Simulation summary

Crystal & Space group & Method & γ [mJ/(mol K²)] & experimental value \\
\hline
cubic Ni$_{2}$ZrAl & Fm-3m, No. 225 & PBEsol with the coupling to phonons & 14.32 & Sommerfeld coefficient = 13.668 mJ/(mol K²) (Heusler) \\
A15 Nb3Si & Pm-3n & PBEsol with the coupling to phonons & 28.73 & Sommerfeld coefficient = 24 mJ/(mol K²) (A15) \\
tetragonal CaIrSi$_{3}$ & I4mm, No. 107 & PBEsol with the coupling to phonons & 6.94 & Sommerfeld coefficient = 6.6 mJ/(mol K²) (from 0.35 to 5 K, by heat capacity, on single crystals) \\
tetragonal SrPd$_{2}$As$_{2}$ & I4/mmm, No. 139 & PBEsol with the coupling to phonons & 7.36 & Sommerfeld coefficient = 6.45 mJ/(mol K²) (at low temperatures, from the normal-state heat capacity, on a single crystal) \\
Ti2CS & P63/mmc & PBEsol with the coupling to phonons & 2.39 & Sommerfeld coefficient = 3.8 mJ/(mol K²) (MAX phase, low-temperature heat capacity) \\
rhombohedral trinickel disulphide & - & PBEsol with the coupling to phonons & 4.93 & Sommerfeld coefficient = 8.1 mJ/(mol K²) (at low temperatures, by heat-pulse calorimetry) \\
full-Heusler LiRhGa$_{2}$ & - & PBEsol with the coupling to phonons & 6.08 & Sommerfeld coefficient = 4.72 mJ/(mol K²) \\
AlB2-type ScB2 & P6/mmm & PBEsol with the coupling to phonons & 2.97 & Sommerfeld coefficient = 2.199 mJ/(mol K²) \\